With DFT (r2SCAN), we obtain for GdPt (Pnma) (remark: metallic, and in good metals electrons carry most of the heat) a Pugh's ratio B/G of 3.28, a P-wave velocity VP of 3.42 km/s, a transverse elastic wave velocity vt of 1.59 km/s, a Debye velocity of 1.80 km/s, a characteristic Debye temperature Θ of 189 K and a minimum lattice thermal conductivity of 0.46 W/m·K. With DFT (r2SCAN), we obtain for Ba3Zn4Ga2 (C2/m) (remark: metallic, and in good metals electrons carry most of the heat) a Pugh's ratio B/G of 3.36, a P-wave velocity VP of 2.95 km/s, a transverse elastic wave velocity vt of 1.36 km/s, a Debye velocity of 1.53 km/s, a characteristic Debye temperature Θ of 151 K and a minimum lattice thermal conductivity of 0.35 W/m·K. Calculations on Sc₃ZrPd₄ (R3̄m) with DFT (r2SCAN) (remark: metallic, and in good metals electrons carry most of the heat) yield a Pugh's ratio B/G of 3.21, a P-wave velocity VP of 4.80 km/s, a transverse elastic wave velocity vt of 2.25 km/s, a Debye velocity of 2.53 km/s, a characteristic Debye temperature Θ of 287 K and a minimum lattice thermal conductivity of 0.75 W/m·K. With DFT (r2SCAN), we obtain for YAg₃Al₂ (Cmmm) (remark: metallic, and in good metals electrons carry most of the heat) a Pugh's ratio B/G of 1.90, a P-wave velocity VP of 4.98 km/s, a transverse elastic wave velocity vt of 2.77 km/s, a Debye velocity of 3.08 km/s, a characteristic Debye temperature Θ of 344 K and a minimum lattice thermal conductivity of 0.82 W/m·K. With DFT (r2SCAN), we obtain for W₃B (Cmcm) (remark: metallic, and in good metals electrons carry most of the heat) a Pugh's ratio B/G of 2.41, a P-wave velocity VP of 5.42 km/s, a transverse elastic wave velocity vt of 2.80 km/s, a Debye velocity of 3.14 km/s, a characteristic Debye temperature Θ of 394 K and a minimum lattice thermal conductivity of 1.1 W/m·K. With DFT (r2SCAN), we obtain for Ti2CrAu (P4/mmm) (remark: metallic, and in good metals electrons carry most of the heat) a Pugh's ratio B/G of 2.70, a P-wave velocity VP of 4.71 km/s, a transverse elastic wave velocity vt of 2.35 km/s, a Debye velocity of 2.63 km/s, a characteristic Debye temperature Θ of 315 K and a minimum lattice thermal conductivity of 0.85 W/m·K. Calculations on ordered Hf₀.₂₅Zr₀.₇₅O₂ (I4̄2m) with DFT (r2SCAN) yield a Pugh's ratio B/G of 2.84, a P-wave velocity VP of 6.26 km/s, a transverse elastic wave velocity vt of 3.06 km/s, a Debye velocity of 3.44 km/s, a characteristic Debye temperature Θ of 457 K and a minimum lattice thermal conductivity of 1.4 W/m·K. With DFT (r2SCAN), we obtain for Na₂Cu(NO₃)₄ (P2₁/c) a Pugh's ratio B/G of 2.13, a P-wave velocity VP of 4.00 km/s, a transverse elastic wave velocity vt of 2.15 km/s, a Debye velocity of 2.40 km/s, a characteristic Debye temperature Θ of 307 K and a minimum lattice thermal conductivity of 0.85 W/m·K. With DFT (r2SCAN), we obtain for anhydrous calcium sulfate (Pmn2₁) a Pugh's ratio B/G of 2.17, a P-wave velocity VP of 5.78 km/s, a transverse elastic wave velocity vt of 3.09 km/s, a Debye velocity of 3.45 km/s, a characteristic Debye temperature Θ of 439 K and a minimum lattice thermal conductivity of 1.2 W/m·K. In experiments on CaSO4 (Cmcm), the transverse speed of sound is 3.15 km/s (from the bulk and shear moduli). In experiments on CaSO4 (anhydrite, Cmcm), the longitudinal speed of sound is 6.096 km/s. Calculations on Sr2BiGaTe5 (Cmc21) with r2SCAN+rVV10 yield a Pugh's ratio B/G of 2.02, a P-wave velocity VP of 3.15 km/s, a transverse elastic wave velocity vt of 1.72 km/s, a Debye velocity of 1.92 km/s, a characteristic Debye temperature Θ of 178 K and a minimum lattice thermal conductivity of 0.35 W/m·K. Calculations on LaYAuGa (F4̄3m) with DFT (r2SCAN) (remark: metallic, and in good metals electrons carry most of the heat) yield a Pugh's ratio B/G of 3.57, a P-wave velocity VP of 3.46 km/s, a transverse elastic wave velocity vt of 1.56 km/s, a Debye velocity of 1.76 km/s, a characteristic Debye temperature Θ of 179 K and a minimum lattice thermal conductivity of 0.43 W/m·K. With r2SCAN+rVV10, we obtain for C₄H₄F₃LiO₆S (P2₁/c) a Pugh's ratio B/G of 2.18, a P-wave velocity VP of 3.35 km/s, a transverse elastic wave velocity vt of 1.79 km/s, a Debye velocity of 2.00 km/s, a characteristic Debye temperature Θ of 269 K and a minimum lattice thermal conductivity of 0.79 W/m·K. With DFT (r2SCAN), we obtain for CaCu₂O₃ (Pmmn) a Pugh's ratio B/G of 2.37, a P-wave velocity VP of 4.86 km/s, a transverse elastic wave velocity vt of 2.53 km/s, a Debye velocity of 2.83 km/s, a characteristic Debye temperature Θ of 366 K and a minimum lattice thermal conductivity of 1.0 W/m·K. With DFT (r2SCAN), we obtain for Ca₂PdGa₂ (C2/m) (remark: metallic, and in good metals electrons carry most of the heat) a Pugh's ratio B/G of 2.48, a P-wave velocity VP of 4.22 km/s, a transverse elastic wave velocity vt of 2.16 km/s, a Debye velocity of 2.42 km/s, a characteristic Debye temperature Θ of 255 K and a minimum lattice thermal conductivity of 0.59 W/m·K. With DFT (r2SCAN), we obtain for Ti₂NbV₂B₆ (Cmmm) (remark: metallic, and in good metals electrons carry most of the heat) a Pugh's ratio B/G of 1.15, a P-wave velocity VP of 10.1 km/s, a transverse elastic wave velocity vt of 6.38 km/s, a Debye velocity of 7.02 km/s, a characteristic Debye temperature Θ of 983 K and a minimum lattice thermal conductivity of 2.8 W/m·K. With r2SCAN+U, we obtain for BaLa3Ti4O12 (P1) a Pugh's ratio B/G of 2.15, a P-wave velocity VP of 6.60 km/s, a transverse elastic wave velocity vt of 3.54 km/s, a Debye velocity of 3.95 km/s, a characteristic Debye temperature Θ of 504 K and a minimum lattice thermal conductivity of 1.4 W/m·K.